- NaCu2NbS4 (space group Ama2): r2SCAN meta-GGA electronic permittivity 4.80, refractive index 2.19, birefringence 0.304, reflectance below the gap 0.139, electronic polarisability 25.5 Å³ per formula unit, highest polar longitudinal frequency 471 cm-1
- Sr2BiGaS5 (space group Cmc21): r²SCAN and r²SCAN+rVV10 electronic permittivity 6.25, ionic permittivity 13.9, refractive index 2.50, birefringence 0.216, reflectance below the gap 0.184, electronic polarisability 33.1 Å³ per formula unit
- CsRb3Hf4Ge3O16 (space group P1): r²SCANh electronic permittivity 2.50, lowest optical vibration at Γ 22 cm⁻¹, highest vibration at Γ, with the longitudinal shift 862 cm⁻¹
- Sr2CoPN (space group P21/m): r²SCAN and HSE06 electronic permittivity 8.15, ionic permittivity 8.84, refractive index 2.85, birefringence 1.030, reflectance below the gap 0.231, electronic polarisability 17.7 Å³ per formula unit
- double perovskite Ba2HoRuO6: HSE06 hybrid DFT electronic permittivity 5.03, refractive index 2.24, birefringence 0.000, reflectance below the gap 0.147, electronic polarisability 19.8 Å³ per formula unit
- Bi4O3(BO3)2 (space group P21/c): PBE+D3 electronic permittivity 5.52
- BaB4O7 (barium tetraborate) (space group Pmn21): HSE06 hybrid DFT electronic permittivity 3.10, refractive index 1.76, birefringence 0.003, reflectance below the gap 0.076, electronic polarisability 10.5 Å³ per formula unit [observed: BaB4O7 (P21/c): refractive index 1.666 (powder, at 589 nm, greatest principal value, grain immersion in white light)]
- Eu3GaO6 (space group Cmc21): HSE06 hybrid DFT electronic permittivity 3.92, refractive index 1.98, birefringence 0.033, reflectance below the gap 0.108, electronic polarisability 16.6 Å³ per formula unit
- Y2In2SeS3 (space group P3m1): HSE06 hybrid DFT electronic permittivity 7.52, refractive index 2.74, birefringence 0.138, reflectance below the gap 0.217, electronic polarisability 33.9 Å³ per formula unit
- monoclinic silicon arsenide: r²SCAN and r²SCAN+rVV10 electronic permittivity 9.47, ionic permittivity 0.64, refractive index 3.08, birefringence 0.539, reflectance below the gap 0.260, electronic polarisability 8.07 Å³ per formula unit
- BaSrInSbO6 (space group F-43m): r2SCAN meta-GGA (remark: has imaginary modes) electronic permittivity 4.04, refractive index 2.01, birefringence 0.000, reflectance below the gap 0.113, electronic polarisability 16.7 Å³ per formula unit, highest polar longitudinal frequency 753 cm-1
- BaZr4(PO4)6 (space group R-3): HSE06 hybrid DFT electronic permittivity 2.77, refractive index 1.66, birefringence 0.025, reflectance below the gap 0.062, electronic polarisability 46.4 Å³ per formula unit